Computed values

Compound; Space group; Case; Theory; Remark; Result; expt.
intermetallic W4Cr9; #166; biaxial ε_∥ = -1.6%, (0001) plane; DFT (PBEsol); -; "density of states within about 0.4 eV of the Fermi energy 1.094 states/eV per atom; strain-induced change in total energy 10.88 meV/atom; half-trace of the in-plane stress tensor (compression negative) -8.751 GPa"; -
Sc4CNO2; I4/mmm; (100) surface, 6.7 Å film; HISS; -; calculated bandgap energy 0.00 eV; -
intermetallic Ti4WRu3; #123; -; HSE06 hybrid DFT; -; calculated bandgap energy 0.00 eV; -
ilmenite-type TiCoO3; -; -; HSE06 hybrid DFT; -; spin magnetic moment of Co 2.60 Bohr magnetons; ordered moment 3.08 μB (ilmenite, for Co, 1.5 K, neutron powder diffraction)
Mg3Ti2VN6 (magnesium titanium vanadium nitride); #2; -; r2SCAN meta-GGA; -; "shear modulus of elasticity 156 GPa; modulus of elasticity 367 GPa; transverse contraction ratio 0.17; mass density 4.35 g cm⁻³; bulk modulus B 188 GPa; universal elastic anisotropy (A_U) 0.19"; -
Ba3Fe2NbO9 (barium iron niobium oxide); #164; -; r2SCAN+U; -; "Ba RMS displacement per axis at 298 K 0.070 angstrom; Fe RMS displacement per axis at 298 K 0.064 angstrom; Nb RMS displacement per axis at 298 K 0.054 angstrom; O RMS displacement per axis at 298 K 0.083 angstrom"; -
Cs2ZrSe3 (cesium zirconium selenide); #63; at a temperature of 300 K; r2SCAN+rVV10; -; "size of cubic forces relative to harmonic forces in per cent for classical thermal motion 21; 4ph percentage of the scattering rate of heat-carrying modes 20; 100 × κ_C/(κ_P + κ_C) 19"; -
RhSnS (rhodium tin sulfide); #14; -; r2SCAN meta-GGA; -; electron band mass 2.20 m_e; -
NaCaAcBr6 (sodium calcium actinium bromide); #163; -; r2SCAN+rVV10; -; "Ca–Br nearest-neighbor distance 2.88 angstrom; Na–Br nearest-neighbor distance 3.00 angstrom; Ac–Br nearest-neighbor distance 3.04 angstrom"; -
NiAs-type IrSn; P63/mmc; (10-11) surface, ending in half a plane of Ir over Sn; r2SCAN meta-GGA; -; electron work function 4.53 eV; -
Ca2RuO4 (calcium ruthenium oxide); #139; -; HSE06 hybrid DFT; -; calculated bandgap energy 0.00 eV; -
Y2SiTe; #166; -; r2SCAN+rVV10; -; "occupation n_5p per Te atom 4.6; centroid of the occupied Te 5p PDOS (E_F = 0) -3.34 eV"; -
InBa4Sb3O12; #123; -; r2SCAN+rVV10; -; total magnetic moment per atom 0.00 μ_B/atom; -
Cd on Cd2SeTe(001); -; -; r2SCAN with HSE06 band edges; "this method failed a lab check: a barrier's change between two contacts on one III–V crystal; this method failed a lab check: a barrier's change between two nitrides or other such compounds on Si or Ge"; hole Schottky barrier 1.23 eV; -
intermetallic Sr3Pd4Sn4; #71; -; r2SCAN meta-GGA; -; ρ × λ (worst axis) 56.9 ×10⁻¹⁶ Ω m²; -
HgBeSe2 (mercury beryllium selenide); #33; La-for-Hg substitution; HSE06 hybrid DFT; -; "ε(1+/0) − E_v 1.91 eV; E_c − ε(1+/0) 0.01 eV"; -
GaIn2P2As; #119; biaxial ε_∥ = +1.5%, (001) plane; DFT (PBEsol); without LO-TO splitting; highest phonon wavenumber at q = 0 (without LO–TO splitting) 318 cm^-1; -
TmV17B36 (thulium vanadium boride); #47; -; r2SCAN meta-GGA; "4f moments left out; the magnetic order is undecided"; total magnetic moment per atom 0.02 μ_B/atom; -
TaWS4 (tantalum tungsten sulfide); #38; -; r2SCAN+rVV10; -; "volume-normalised absorption cross-section of a small spherical particle in water over 400–700 nm 2.9 μm²/μm³; volume-normalised absorption cross-section of a small spherical particle in water over 700–1350 nm 5.8 μm²/μm³"; -
intermetallic V3Zn; #221; -; PET-OMat-S (machine-learned potential); without LO-TO splitting; highest phonon wavenumber at q = 0 (without LO–TO splitting) 274 cm^-1; -
Rh2AuIn; Fm-3m; -; r2SCAN meta-GGA; -; density of states at the Fermi level 1.02 per eV per atom; -
Fe2As2O7; C2/m; -; r2SCAN meta-GGA; doubtful: it relaxed to a cell whose proportions differ from the given one's by over 8%; lowest zone-centre optic mode frequency (negative when imaginary) -56.91 cm^-1; -
Y6C3Te2; #12; -; r2SCAN meta-GGA; -; E_form -0.92 eV/atom; -
LiF2H (10-10); #166; 5.2-Å-thick slab; HSE06 hybrid DFT; -; surface formation energy 0.41 J m⁻²; -